Mo2Si in I4/mcm; DFT (r2SCAN); free-carrier plasma frequency 4.65 eV; rms band velocity at the Fermi level 4.13 ×10⁵ m/s; resistivity–mean free path product (ρλ) 10.3 ×10⁻¹⁶ Ω m²; lowest Drude plasma frequency 3.90 eV; ħω_p (max) 5.86 eV; ρ × λ (best axis) 6.63 ×10⁻¹⁶ Ω m²
ordered Sr0.5Ca0.5SnO3 in Pmn21; DFT (r2SCAN); shear modulus G 86.6 GPa; Young's modulus 221 GPa; transverse contraction ratio 0.27; density ρ 5.96 g/cm^3; bulk modulus of elasticity 163 GPa; elastic anisotropy (universal index) 0.02
Zr2BS in R-3m; r²SCAN+rVV10; density ρ 5.72 g/cm^3; formation energy ΔEcp relative to the most competing phases 23 meV per atom; cohesive energy 6.72 eV atom⁻¹; density of states at the Fermi energy 0.31 per eV per atom
YZrCu in P4/nmm; DFT (r2SCAN); Y 4d projected DOS at the Fermi level (states/eV per Y atom) 0.48; Zr 4d projected DOS at the Fermi level (states/eV per Zr atom) 0.78; Cu 3d projected DOS at the Fermi level (states/eV per Cu atom) 0.11
Cd6SnO8 in Fm-3m, (210) surface; DFT (r2SCAN); surface energy 1.15 J m⁻²
RaCd2P2 in P-3m1; hybrid DFT (HSE06); V/N 26.7 Å³ per atom
AcTiO2N in P21; DFT (r2SCAN); average QTAIM atomic volume of Ac 20.0 Å^3; average QTAIM atomic volume of Ti 7.0 Å^3; average QTAIM atomic volume of O 12.3 Å^3; average QTAIM atomic volume of N 12.9 Å^3
KLa2NbO6 in C2/m, valence-band holes; HSE06 with spin–orbit coupling (remark: The holes are so heavy that they may hop rather than move in bands, which the calculation assumes); thermopower at 900 K for a doping level of 1e+18 cm⁻³ 841 μV/K; thermopower at 900 K for a doping level of 1e+19 cm⁻³ 643 μV/K; thermopower at 900 K for a doping level of 1e+20 cm⁻³ 444 μV/K; thermopower at 900 K for a doping level of 1e+21 cm⁻³ 245 μV/K
Cr3Si in Pm-3n; PBE+D3; spin magnetic moment μS on the chromium atom 0.00 Bohr magnetons
Zn8GaAl6 in P-3; DFT (r2SCAN); DOS at the Fermi level 0.33 per eV per atom
RbNaCdTe2 in I-4m2; PET-MAD-S 1.6+D3(BJ) (machine-learned potential); V/N 33.5 Å³ per atom
NpSe3 in P21/m; r²SCAN+rVV10; theoretical SOC-corrected band gap 0.00 eV
diamond-cubic Ge, lithium–boron defect pair (Li_i–B_Ge); hybrid DFT (HSE06); pair binding energy (energy released on pairing) for EF at the VBM 0.31 eV; pair binding energy (energy released on pairing) for EF at midgap 0.31 eV; pair binding energy (energy released on pairing) for EF at the CBM 0.31 eV; pair binding energy (energy released on pairing) for neutral defects 1.06 eV
LiNbO3-type ZnTiO3 in R3c, titanium vacancy (V_Ti), at the allowed chemical potentials that minimize its formation energy; r²SCAN with HSE06 band edges; formation energy (charge -4, Fermi level at VBM) 12.00 eV
Lu2Sn2O7 in C2/m; HISS; lowest zone-center optical phonon frequency (negative if imaginary) 89.22 1/cm
HfGeS in P4/nmm; r²SCAN+rVV10; magnetization M 0.00 μB per atom
β-Al0.5In0.5GaO3/β-Al1.25In0.5Ga0.25O3 on β-Ga2O3(001); a dielectric-dependent hybrid with spin–orbit coupling (remark: this method failed a lab check: barrier for holes); valence band lineup (β-Al0.5In0.5GaO3 measured from β-Al1.25In0.5Ga0.25O3) 0.343 eV
HfSnTe4 in Cmc21; r²SCAN+rVV10 and r²SCAN (remark: signs depend on the cell's orientation); e15 component of the piezoelectric stress tensor 0.05 C/m2; e24 component of the piezoelectric stress tensor 0.24 C/m2; e31 component of the piezoelectric stress tensor 0.03 C/m2; e32 component of the piezoelectric stress tensor 0.13 C/m2; e33 component of the piezoelectric stress tensor 0.16 C/m2
γ′-Ni3Al in Pm-3m; revPBE+D3; longitudinal elastic wave velocity 6.64 km/s; speed of sound (shear) 3.65 km/s; Debye temperature 537 K [experiment: Debye temperature = 462 K (from elastic constants, from measured elastic constants)]
CoCr3(PO4)4 in Pm; r²SCAN+U; Curie–Weiss temperature -108 K
SrPt2ZnSi2 in P-3m1; DFT (r2SCAN); size of the Zn NMR quadrupolar coupling CQ 8.60 MHz; highest Zn NQR frequency 2.58 MHz; Vzz(Si) 3.09 ×10²¹ V/m²; (Vxx − Vyy)/Vzz at the Si site 0.00
SrRh in Cmcm; DFT (r2SCAN); imaginary dielectric function ε2 (interband only) at 3 eV 9.6; imaginary dielectric function ε2 (interband only) at 5 eV 4.7
CrMnPtGa in F-43m; DFT (r2SCAN); 3d-projected electron count per Cr site in the occupied bands 5.1; Cr 3d-band center vs. EF (occupied states) -2.37 eV; 3d-projected electron count per Mn site in the occupied bands 5.5; Mn 3d-band center vs. EF (occupied states) -3.34 eV; 5d-projected electron count per Pt site in the occupied bands 9.0; Pt 5d-band center vs. EF (occupied states) -4.24 eV
NaCa2VF8 in Cmmm; hybrid DFT (HSE06); theoretical direct band gap 3.63 eV
Zr2N2Te in P-3m1; hybrid DFT (HSE06); density of states N(E) averaged over approximately EF ± 0.4 eV 0.075 states/eV per atom
Y2Hf2Ir3 in R-3m; TM; density of states N(E) averaged over approximately EF ± 0.2 eV 0.371 states/eV per atom
Gd3RhAu2In3 in P-62m; DFT (r2SCAN); Vzz(Gd) -2.64 ×10²¹ V/m²; size of the Gd NMR quadrupolar coupling CQ 81.0 MHz; highest Gd NQR frequency 40.9 MHz; Vzz(Rh) 5.31 ×10²¹ V/m²; (Vxx − Vyy)/Vzz at the Rh site 0.32
Au2CuPSe4 in I-4; hybrid DFT (HSE06); theoretical energy gap 0.56 eV
6H-SiC in P63mc, P on Si's site, site 2b at 1/3 2/3 0.83, in the growth that favours it most; r²SCAN with HSE06 band edges (remark: further charges may be stable); formation energy (charge +1, Fermi level at VBM) -1.42 eV; formation energy (charge 0, Fermi level at VBM) 1.42 eV
C7H7N5 in P21/c; r²SCAN+rVV10; n-type DOS effective mass 2.9 m0; electron effective density of states (Nc) at 300 K 1.3e+20 per cm³; gap to the next-higher conduction band 0.00 eV; valence-band hole effective mass 7.7 m0; effective hole mass for density of states calculations 8.7 m0; Nv at 300 K 6.4e+20 per cm³
KCaBr3 in Cmcm; PBEsol+D3(BJ); theoretical energy gap 4.27 eV
ordered Sr2NBr0.5Cl0.5 in P2/m; DFT (r2SCAN); shortest Sr–N distance 2.61 angstrom; shortest Sr–Cl distance 3.18 angstrom; shortest Sr–Br distance 3.20 angstrom